[r2SCAN meta-GGA] tetragonal CuMnAs: density = 7.09 g/cm³, energy above competing phases = 54 meV/atom, cohesive energy = 3.57 eV/atom, states at Fermi level = 0.13 per eV per atom
[r2SCAN meta-GGA] In2C3N6 in R-3c, no. 167: density = 3.75 g/cm³, energy above competing phases = -2 meV/atom, cohesive energy = 5.16 eV/atom
[r2SCAN meta-GGA] Y3InO in Pm-3m: density = 6.08 g/cm³, energy above competing phases = 14 meV/atom, cohesive energy = 5.09 eV/atom, states at Fermi level = 0.58 per eV per atom
[r2SCAN+D4] BP4S3I3 in P21/m, no. 11: density = 3.19 g/cm³, energy above competing phases = 58 meV/atom
[rev-vdW-DF2] TiCaCl6 in P312, no. 149: density = 2.32 g/cm³, energy above competing phases = 27 meV/atom
[r2SCAN meta-GGA] BiCa3H4 in P4/mmm, no. 123: density = 4.02 g/cm³, cohesive energy = 2.99 eV/atom, states at Fermi level = 0.08 per eV per atom
[r2SCAN+rVV10] In2TeSe2 in I41md, no. 109: density = 5.04 g/cm³, energy above competing phases = 7 meV/atom, cohesive energy = 3.22 eV/atom
[r2SCAN+rVV10] Li2MgH4 in Cmmm: density = 1.00 g/cm³, energy above competing phases = 41 meV/atom, cohesive energy = 2.41 eV/atom
[r2SCAN meta-GGA] RbHgCO3F in P-6, no. 174: density = 5.41 g/cm³, energy above competing phases = -57 meV/atom, cohesive energy = 4.21 eV/atom
[r2SCAN meta-GGA] SrBe(CN2)2 in Pbcn: density = 2.81 g/cm³, energy above competing phases = 33 meV/atom, cohesive energy = 5.76 eV/atom
[DFT (PBEsol)] beta-Li3N in P63/mmc: density = 1.716 g/cm³, mean distance to the nearest neighbour = 2.042 Å, lattice constant a = 3.524 Å, lattice constant c = 6.270 Å, mean distance from the N site to its 11 nearest neighbours = 2.185 Å; vs experimental value: a = 3.552, c = 6.31 Å (experimental value quoted from Beister et al. 1988); Li3N (P6/mmm): density 1.3 g/cm³
[r2SCAN meta-GGA] Al2Ba3N4 in Pnna, no. 52: density = 5.44 g/cm³, energy above competing phases = -54 meV/atom, cohesive energy = 4.73 eV/atom; vs experimental value: density 5.457 g/cm³ (orthorhombic, single crystal, calculated from lattice parameters)
[DFT (PBEsol)] wurtzite AlAs in P63mc: density = 3.691 g/cm³, mean distance to the nearest neighbour = 2.458 Å, lattice constant a = 4.009 Å, lattice constant c = 6.589 Å, mean distance from the As site to its 4 nearest neighbours = 2.460 Å; vs experimental value: AlAs (zincblende, F-43m): density 3.76 g/cm³ (calculated from lattice parameter)
[r2SCAN meta-GGA] tetragonal CoSr2TlO5: density = 7.09 g/cm³, cohesive energy = 4.70 eV/atom, states at Fermi level = 0.22 per eV per atom
[r2SCAN meta-GGA] L12 SnMg3: density = 3.60 g/cm³, cohesive energy = 2.24 eV/atom, states at Fermi level = 0.338 per eV per atom
[r2SCAN meta-GGA] Rh3La3Sb4 in I-43d, no. 220: density = 8.15 g/cm³, energy above competing phases = 101 meV/atom, cohesive energy = 4.84 eV/atom, states at Fermi level = 0.69 per eV per atom
[DFT (PBEsol)] MgCdSe2 in P3m1: density = 4.495 g/cm³, mean distance to the nearest neighbour = 2.593 Å, lattice constant a = 4.266 Å, lattice constant c = 6.907 Å, mean distance from the Cd site to its 4 nearest neighbours = 2.631 Å
[r2SCAN meta-GGA] MoNi2B in Pnma: density = 9.06 g/cm³, energy above competing phases = 90 meV/atom, cohesive energy = 5.51 eV/atom, states at Fermi level = 0.88 per eV per atom
[r2SCAN meta-GGA] Zr2Mg3N4 in R-3m, no. 166: density = 4.08 g/cm³, energy above competing phases = 272 meV/atom, cohesive energy = 5.12 eV/atom, states at Fermi level = 0.23 per eV per atom
[r2SCAN meta-GGA] Zr4Rh7Ge6 in Im-3m: density = 9.32 g/cm³, cohesive energy = 5.86 eV/atom, states at Fermi level = 0.31 per eV per atom
[DFT (PBE)] MoWO6 in Pmn21, no. 31: density = 5.47 g/cm³, energy above competing phases = 4 meV/atom, cohesive energy = 6.23 eV/atom
[r2SCAN+rVV10] PbTeCl4 in I4/m, no. 87: density = 4.51 g/cm³, energy above competing phases = 166 meV/atom, cohesive energy = 2.71 eV/atom
[r2SCAN+rVV10] LiBaVO4 in P63: density = 4.06 g/cm³, energy above competing phases = 49 meV/atom, cohesive energy = 5.79 eV/atom
[r2SCAN meta-GGA] Ni3CuO4 in Pm-3m, no. 221: density = 6.96 g/cm³, energy above competing phases = 46 meV/atom, cohesive energy = 4.67 eV/atom, states at Fermi level = 0.19 per eV per atom
[r2SCAN meta-GGA] MoTiAs2 in P21/m, no. 11: density = 7.27 g/cm³, energy above competing phases = 39 meV/atom, cohesive energy = 4.66 eV/atom, states at Fermi level = 0.31 per eV per atom
[r2SCAN+rVV10] ThPCl in P4/nmm, no. 129: density = 5.94 g/cm³, cohesive energy = 5.50 eV/atom
[r2SCAN meta-GGA] Al2Ga4LuYb in P4/mmm, no. 123: density = 7.84 g/cm³, cohesive energy = 3.58 eV/atom, states at Fermi level = 0.331 per eV per atom
[DFT (PBEsol)] wulfenite (PbMoO4) in I41/a: density = 6.917 g/cm³, mean distance to the nearest neighbour = 1.915 Å, lattice constant a = 5.429 Å, lattice constant c = 11.96 Å, mean distance from Mo to its 4 nearest neighbours = 1.780 Å; vs experimental value: density 6.8 g/cm³ (wulfenite, given as specific gravity), a = 5.435, c = 12.11 Å (wulfenite)
[r2SCAN meta-GGA] OsAcSr2O6 in P21/c, no. 14: density = 7.47 g/cm³, energy above competing phases = 51 meV/atom, cohesive energy = 5.83 eV/atom
[r2SCAN+U] Fe6Na3O10 in Pna21, no. 33: density = 3.57 g/cm³, energy above competing phases = 63 meV/atom
[DFT (PBEsol)] Ni3C in P6322, no. 182: density = 8.260 g/cm³, mean distance to the nearest neighbour = 1.865 Å, lattice constant a = 4.521 Å, lattice constant c = 4.273 Å, mean distance from the C site to its 6 nearest neighbours = 1.865 Å; vs experimental value: Ni3C (R-3c): density 7.957 g/cm³ (298 K)
[r2SCAN meta-GGA] Ga5Mn5Li2 in P-3m1, no. 164: density = 6.11 g/cm³, cohesive energy = 3.01 eV/atom, states at Fermi level = 0.49 per eV per atom